Computed values

| formula | symmetry | method | result | lab value |
|---|---|---|---|---|
| CsCl-type RuAl | - | DFT (r2SCAN) | mean linear thermal expansivity at 300 K 7.673 10⁻⁶/K; average Grüneisen parameter at 300 K 1.815; constant-pressure heat capacity at 300 K 45.78 J/(mol K); entropy (298.15 K) 50.18 J/(mol K) | - |
| Y2TaO5 | No. 12 | PET-MAD, harmonic, at constant volume, on a structure that the potential relaxed and DFT didn't | harmonic heat capacity at 298 K by a learned potential 158.4 J/(mol K) | - |
| V2O5 | C2/m | r2SCAN+rVV10 | C_V at 50 K 17.5 J/(mol K); C_V at 100 K 49.7 J/(mol K); C_V at 200 K 97.3 J/(mol K); C_V at 298 K 123.9 J/(mol K); C_V at 600 K 156.1 J/(mol K); C_V at 1000 K 167.3 J/(mol K) | V2O5 (Pmmn): heat capacity 127.7 J/(mol K) (298.15 K, evaluated compilation) |
| MnAu8Zn5 | I-4 | DFT (r2SCAN) | formation energy relative to the convex hull 91 meV/atom; atomisation energy per atom 2.86 eV per atom; electronic DOS g(E_F) 0.28 per eV per atom; unrenormalized Sommerfeld coefficient γ_0 9.2 mJ/(mol K²); theoretical density 13.66 g/cc; formation energy E_f calculated with spin–orbit coupling (SOC) -0.147 eV per atom | - |